Formula, Symmetry, lab value, Method, Result
La5Y2In4, P2/m, -, DFT-r2SCAN, AFM ordering temperature (TN) 96 K; mean-field transition temperature TMF 266 K; θCW 224 K; magnon energy bandwidth 670 meV
rutile NiF2, "P42/mnm, no. 136", "Néel temperature = 73 K (to weak ferromagnet), Curie-Weiss temperature = -116 K (tetragonal)", r²SCAN+U, AFM ordering temperature (TN) 53 K; mean-field transition temperature TMF 71 K; θCW -82 K; magnon energy bandwidth 19 meV; max. magnon speed 6.5 km/s; slowest magnon speed 3.9 km/s
FeSO4F, "C2/c, no. 15", "Néel temperature = 100 K (by magnetic susceptibility), Curie-Weiss temperature = -194 K (fitted from 200 to 300 K, from the magnetic susceptibility, on a powder)", r²SCAN+U, AFM ordering temperature (TN) 114 K; mean-field transition temperature TMF 228 K; θCW -258 K; magnon energy bandwidth 25 meV; max. magnon speed 12 km/s; slowest magnon speed 2.2 km/s
VHfSr2O6, "C2/m, no. 12", -, r²SCAN+U, AFM ordering temperature (TN) 23 K; mean-field transition temperature TMF 36 K; θCW -28 K; magnon energy bandwidth 21 meV; max. magnon speed 11 km/s; slowest magnon speed 2.2 km/s
Ba2SnVO6, I4/mmm, -, r²SCAN+U, AFM ordering temperature (TN) 4.4 K; mean-field transition temperature TMF 11 K; θCW -11 K; magnon energy bandwidth 5.7 meV; max. magnon speed 3.5 km/s
ZnPdCoHf, "F-43m, no. 216", -, DFT-r2SCAN, AFM ordering temperature (TN) 424 K; mean-field transition temperature TMF 561 K; magnon energy bandwidth 421 meV; max. magnon speed 89 km/s
AlCuCoNb, "F-43m, no. 216", -, DFT-r2SCAN, AFM ordering temperature (TN) 82 K; mean-field transition temperature TMF 126 K; θCW -333 K; magnon energy bandwidth 93 meV
Mg3MnS4, P-43m, -, DFT-r2SCAN, AFM ordering temperature (TN) 5.4 K; mean-field transition temperature TMF 9.4 K; θCW -28 K; magnon energy bandwidth 1.5 meV; max. magnon speed 1.2 km/s; slowest magnon speed 0.65 km/s